At the PBE level, Na3VPt4 [I-43m] shows an atomic volume of 17.6 Å³/atom. At the r2SCAN level, AsBrCa2 [#141] shows a formation energy of -1.80 eV/atom. According to r2SCAN, a neutral Ta interstitial in Na2TaNbO6 [R3] (40-atom cell) has a cell spin magnetic moment of 1 μ_B and a maximum spin magnetic moment on a single atom of 0.490 μ_B. At the r2SCAN level, monoclinic LiOsO$_3$ [#12] shows a D$_{calc}$ of 7.23 g/cm^3 and a cohesive energy (E$_{coh}$) of 5.10 eV/atom. At the PBEsol level, wurtzite ZnO [#186] (-1% equibiaxial strain in (0001)) shows a lattice constant a of 3.199 Å, a c-axis lattice parameter of 5.269 Å, a D$_{calc}$ of 5.788 g/cm^3, an avg. NN distance r$_{NN}$ of 1.963 Å, a shortest Zn nearest-neighbour distance of 1.963 Å and a maximum first-shell bond length around zinc of 1.969 Å. When unstrained ZnO (wurtzite, P63mc) is measured, a = 3.249, c = 5.207 Å (298 K, natural zincite). When unstrained ZnO (zincite, P63mc) is measured, the density is 5.6 g/cm³. According to optB86b-vdW, NaCl-type SrSe (ε_[001] = -0.75%, uniaxial) has an atomic volume of 30.2 Å³/atom. In experiments on unstrained SrSe (Fm-3m), the volume is 30.23 Å³/atom (diffraction). According to a learned potential, at 300 K with vibrations, on a structure that the potential relaxed and DFT didn't, Hf2Zr3Rh3N [P63/mcm] has a volume at 300 K from a machine-learned potential including vibrational effects of 16.90 Å³/atom. According to r2SCAN, orthorhombic GaPO$_4$ [#74] has a D$_{calc}$ of 3.90 g/cm^3, an energy relative to the most stable decomposition products of 45 meV atom⁻¹ and a cohesive energy (E$_{coh}$) of 5.20 eV/atom. As measured, GaPO4 (trigonal, P3121) has a density of 3.567 g/cm³. At the PBEsol level, orthorhombic MnS [#36] (sheared by +4.5% between the [100] and [010] axes) shows an avg. NN distance r$_{NN}$ of 2.316 Å, a shortest S nearest-neighbour distance of 2.316 Å and a maximum first-shell bond length around sulfur of 2.337 Å. At the r2SCAN level, rhombohedral NbB$_2$ [#166] shows an α$_V$ K$_T$ (r2SCAN, 300 K) of 4.01 MPa/K. At the PBE level, chalcopyrite CuInTe$_2$ shows a formation energy of -0.27 eV/atom. Measurements on it find a formation enthalpy of -107.1 kJ/mol, or -0.2775 eV/atom. At the r2SCAN+rVV10 level, tetragonal InSn$_2$IBr$_4$ [#140] shows an electron band mass of 0.28 mₑ.